Computed values

Crystal; Symmetry; Case; Theory; Remark; Result; lab value
WNbO5; No. 15; -; r²SCAN+U; -; "density 6.91 g/cm³; energy above competing phases 32 meV/atom"; -
Pd8TiSb2; No. 71; -; r2SCAN; -; "field gradient Vzz (Ti) -0.04 ×10²¹ V/m²; field gradient Vzz (Sb) -2.36 ×10²¹ V/m²; field gradient's asymmetry (Sb) 0.26; quadrupole coupling size (Sb) 31.0 MHz; highest NQR line (Sb) 9.17 MHz"; -
C20H20AsF6O4S12; P-1; -; r²SCAN+rVV10; -; "electrons per atom (filled shells, F 2p) 5.4; band centre from the Fermi level (filled shells, F 2p) -6.05 eV"; -
Cr2InTl3Se6; No. 12; -; r²SCAN+rVV10; -; formation energy -0.7 eV/atom; -
Ba2N2F; C2/c; at 300 K; r2SCAN; -; "median speed (heat carriers along the worst direction) 1.1 km/s; median lifetime (heat carriers along the worst direction) 8.4 ps"; -
NiLaAsO; No. 129; -; r2SCAN; -; shear modulus 41 GPa; -
V2CrTe4; No. 12; -; r2SCAN; -; "sizes of spin moments (with spin-orbit coupling, Cr) 3.52 μB; sizes of spin moments (with spin-orbit coupling, V) 2.24 μB; sizes of spin moments (with spin-orbit coupling, Te) 0.17 μB; net spin moment (with spin-orbit coupling) 8.06 μB per formula unit"; -
YLF (lithium yttrium tetrafluoride); -; mobile electrons; r²SCAN + spin-orbit coupling; The electrons are so heavy that they may hop rather than move in bands, which the calculation assumes; "Seebeck coefficient at 300 K (doping 1e+18 per cm³) -827 μV/K; Seebeck coefficient at 300 K (doping 1e+19 per cm³) -629 μV/K; Seebeck coefficient at 300 K (doping 1e+20 per cm³) -431 μV/K; Seebeck coefficient at 300 K (doping 1e+21 per cm³) -233 μV/K"; -
CaMn2F6; P42/mnm; -; HSE06; -; sizes of the largest moments within atomic spheres (Mn) 4.28 μB; -
V2B3; Cmcm; -; r2SCAN; -; volume 8 Å³/atom; volume = 8.41 Å³/atom (diffraction)
barium metatitanate (BaTiO3); No. 20; C dopant on an O site (CO), 8c (0.0, 0.16, 0.92); HSE06; -; "transition level above valence band (+4/+2) 2.47 eV; transition level below conduction band (+4/+2) 1.13 eV; transition level above valence band (+2/+1) 2.57 eV; transition level below conduction band (+2/+1) 1.03 eV"; -
amorphous Mg0.8Si0.2O0.73N0.31 on monolayer MoS2; -; -; r2SCAN; "a learned potential made the glass; this method failed its lab check"; "insulator density 2.821 g/cm³; insulator's optical permittivity 3.196"; -